- strontium stannate (P4/mbm), at the lattice parameters of CaSnO3: hybrid DFT (HSE06) strong-absorption edge at α = 10 × 10⁴ cm⁻¹ 5.410 eV, optical reflectivity at a wavelength of 589 nm 9.606 %, n(589 nm) 1.898, Im(ñ) at 589 nm 0.000, n(193 nm) 2.154, Im(ñ) at 193 nm 0.237
- Ba2Pt3Zn6 (P-62m): DFT (r2SCAN) mean net atomic charge of Ba from Bader analysis 1.28 e, mean net atomic charge of Pt from Bader analysis -1.23 e, mean net atomic charge of Zn from Bader analysis 0.19 e
- La6IrO12 (R-3), temp. 300 K: DFT (r2SCAN) cubic anharmonic force as a percentage of the harmonic force at classical thermal displacements 15, 4ph percentage of the scattering rate of heat-carrying modes 5, 100 × κC/(κP + κC) 9
- TiAuGa2 (P4/mmm): DFT (r2SCAN) mean imaginary dielectric constant ε₂ due to interband transitions at wavelengths of 800 to 2500 nm 24
- CaCu5-type YCu5 (P6/mmm): DFT (r2SCAN) L* 83, redness (a*) 1, CIE 1976 b* coordinate 10, chroma (C*ab) 10
- Ca3Rh8B6 (Fmmm), electrons: r²SCAN+SOC (remark: The undoped crystal's own electrons and holes change the coefficient by 10 μV/K or more up to 10²¹ per cm³ at 300 K, up to 10²¹ at 600 K and up to 10²¹ at 900 K, and the second set's often at heavier doping and lower temperature too. Those values, of which some even have their sign reversed, hang on the overlap, and on giving electrons and holes the same relaxation time. r2SCAN can close a real gap) thermopower S with 1e+18 carriers/cm³ at 900 K -1 μV/K, thermopower S with 1e+19 carriers/cm³ at 900 K -1 μV/K, thermopower S with 1e+20 carriers/cm³ at 900 K 0 μV/K, thermopower S with 1e+21 carriers/cm³ at 900 K 4 μV/K
- Bi2NiO6 (P42/mnm): r²SCAN+U energy above the convex hull 13 meV/atom, density 8.38 g/cm^3, formation energy E_f calculated with spin–orbit coupling (SOC) -0.959 eV atom⁻¹
- Ag on amorphous ZrO2: r²SCAN with HSE06 band edges (remark: a learned potential made the glass; doubtful) Schottky barrier height for holes 3.864 eV
- Cs2LiTlCl6 (Fm-3m): r²SCAN+rVV10 occupation n_5p per Cs atom 6.0, DOS-weighted average of E − E_VBM over occupied Cs 5p states -5.63 eV, occupation n_6s per Tl atom 1.0, DOS-weighted average of E − E_VBM over occupied Tl 6s states -5.74 eV, occupation n_6p per Tl atom 1.4, occupation n_3p per Cl atom 5.6
- pyrite-type CdS2: hybrid DFT (HSE06) calculated band gap Eg 2.20 eV
- LaYMg2Au4 (R-3m): DFT (r2SCAN) unscreened Drude plasma frequency ħω_p 5.05 eV, minimum unscreened plasma energy over polarizations 3.92 eV, lowest plasmon frequency 11.39 eV, plasmonic quality factor −ε1/ε2 at 633 nm 0.78, solar absorptance of an opaque sample 34 %, daylight transmission at 10 nm thickness 42 %
- K4AuO4 (I4/m): hybrid DFT (HSE06) max abs(m) in Au atomic spheres 0.27 μB, max abs(m) in O atomic spheres 0.15 μB
- BiSb3Te6 (Cm), CB electrons: r²SCAN+SOC (remark: The undoped crystal's own electrons and holes change the coefficient by 10 μV/K or more up to 10¹⁸ per cm³ at 300 K, up to 10¹⁹ at 600 K and up to 10²⁰ at 900 K, and the second set's often at heavier doping and lower temperature too. Those values, of which some even have their sign reversed, hang on the gap, and on giving electrons and holes the same relaxation time. r2SCAN usually makes a gap too narrow. HSE06 gives these bands a gap of 0.12 eV) maximum power factor divided by relaxation time at 600 K with a Seebeck coefficient magnitude of at least 100 μV/K 11 ×10¹⁰ W/(m K² s), maximum power factor divided by relaxation time at 900 K with a Seebeck coefficient magnitude of at least 100 μV/K 22 ×10¹⁰ W/(m K² s)
- Ga2Se2Te (I41md): DFT (LDA) volume 27.4 Å³ per atom; vs observed: volume 28.26 Å³/atom (diffraction)
- Ag2HgGeTeSe3 (P1), neutral Ag vacancy defect (VAg): r²SCAN+rVV10 M_tot(with vacancy) − M_tot(pristine) 0.00 μB
- CaYCu4 (F-43m): hybrid DFT (HSE06) lowest optical phonon frequency at Γ (imaginary shown as negative) 82.20 cm⁻¹
- Sc6Co8Ir8Si7 (Fm-3m): DFT (r2SCAN) bulk modulus 191 GPa
- HfTiMnCo (P4mm): r²SCAN+SOC manganese orbital moment m_orb for S ∥ c 0.002 μB, cobalt orbital moment m_orb for S ∥ c 0.045 μB, local orbital moment on Ti for spin quantisation along the a axis -0.005 μB
- Sr3Sn5 (Cmcm): DFT (r2SCAN) interband imaginary permittivity ε″ at 0.5 eV 27, interband imaginary permittivity ε″ at 0.75 eV 30, interband imaginary permittivity ε″ at 1 eV 22, interband imaginary permittivity ε″ at 1.25 eV 21, interband imaginary permittivity ε″ at 1.5 eV 21, interband imaginary permittivity ε″ at 2 eV 24
- film of titanium(III) oxide (11-20) on tetragonal lead titanate (100): r²SCAN+rVV10 (remark: this method failed a lab check: work of separation) work of separation 1.74 J/m^2
- CuZnAlSe3 (Cm): SG4 (remark: without LO-TO splitting) top zone-centre optical mode 376 cm⁻¹
- Rh2CoBi (I4/mmm), parallel (FM) spin order: HSE12s calculated band gap Eg 0.00 eV
- MoTeS/molybdenum disulfide heterobilayer: r²SCAN+rVV10 with HSE06 band edges conduction band discontinuity ΔEc (positive if higher in MoTeS) -0.570 eV
- MnN2F4 (C2/m): r²SCAN+U+rVV10 shear modulus of elasticity 10.4 GPa, tensile modulus 26.3 GPa, Poisson ratio (ν) 0.26, density 2.69 g/cm^3, B 11.6 GPa, universal elastic anisotropy index 8.3
- V2WFe (P4/mmm): DFT (r2SCAN) L* 82, redness (a*) 0.00, CIE 1976 b* coordinate 2, chroma (C*ab) 2
- SnGeSe2 (P21/c), sheet, 1 layer: rVV10 (remark: doubtful: it relaxed to a cell whose proportions differ from the given one's by over 8%) cleaving energy 0.52 J/m^2
- HgCd3Te4 (I-42m): r²SCAN+rVV10 density 6.28 g/cm^3, ΔE vs. competing phases 3 meV/atom, cohesive energy 2.27 eV atom⁻¹
- TiCoNi2 (P4/mmm): DFT (r2SCAN) Ni-site field-gradient asymmetry parameter 0.20, size of the Ni NMR quadrupolar coupling CQ 6.47 MHz, highest Ni NQR frequency 3.26 MHz
- Sc3InN2 (P63/mmc): DFT (r2SCAN) SC transition temperature (mu star = 0.10) 0.00 K, SC transition temperature (mu star = 0.16) 0.00 K
- Zn2Mn3O8 (Pmn21): r²SCAN+U shifted to the HSE06 gap photon energy at which the direct absorption coefficient reaches 1 μm⁻¹ 3.40 eV, calculated blueshift of the absorption onset from the bandgap 0.23 eV, photon energy at which the direct absorption coefficient reaches 10 μm⁻¹ 3.58 eV, coefficient of direct absorption for 589 nm light 0.00 per μm, limiting efficiency of a 0.5-micrometre-thick solar cell based on the direct absorption spectrum 1.7 %
- melt-quenched amorphous (SiO2)0.571(Al2O3)0.236(B2O3)0.193: DFT (r2SCAN) (remark: a learned potential made the glass) total dielectric constant (electronic + ionic) 4.870
- Mg2HfO4 (Fd-3m): DFT (r2SCAN) mean net atomic charge of Mg from Bader analysis 1.76 e, mean net atomic charge of Hf from Bader analysis 2.55 e, mean net atomic charge of O from Bader analysis -1.52 e